First-principles data

When RhAgSe2 (R-3m, rhombohedral) is calculated with DFT (r2SCAN), the hole effective mass in the ab plane is 1.7 m₀ and the m_h* along c is 1.2 m₀.
We ran r²SCAN+rVV10 on Fm-3m CoSi2(110) on Pca21 ZrO2(110) and found that its d_min (film–substrate) is 1.71 Å and its interfacial dipole shift is 2.02 eV.
When IrRhFe2 (P4/mmm, tetragonal) is calculated with DFT (r2SCAN), the largest local spin moment inside an integration sphere is 3.39 μ_B and the stabilization energy of the best altermagnetic state over the best competing magnetic state is -248 meV per magnetic atom.
When MoCr3N (Pm-3m) is calculated with DFT (r2SCAN), the d ln μ/d ln V of the magnetic moment μ is 3.68 and the bulk modulus B is 178 GPa.
When Cr4Mn3CeO12 (Im-3, cubic) is calculated with r²SCAN+U, the elastic tensor component C11 is 394 GPa, the elastic tensor component C12 is 132 GPa and the elastic tensor component C44 is 105 GPa.
When C9H5N (P-1, triclinic) (external pressure of 2 GPa) is calculated with HSE06+D3(BJ) (remark: doubtful), the hole effective mass (harmonic mean over directions) is 2.675 m₀.
When Mn7LaO12 (Im-3, cubic) is calculated with hybrid DFT (HSE06), the electronic DOS in a window of about ±0.4 eV centered on the Fermi energy is 0.110 states/eV per atom, the spin polarization ratio near the Fermi energy is 100 % and the maximum atom-resolved spin moment is 3.693 μ_B. Measurements on Mn7LaO12 (C2/m) find an ordered moment of 3.86 μB (for Mn, the largest, on the A-site manganese, at 1.5 K, by neutron diffraction, on a powder).
When KRb2CsH4 (P4/mmm, tetragonal) is calculated with DFT (PBEsol), the frequency of the lowest Γ-point optical mode (negative values denote imaginary frequencies) is 40.61 cm-1.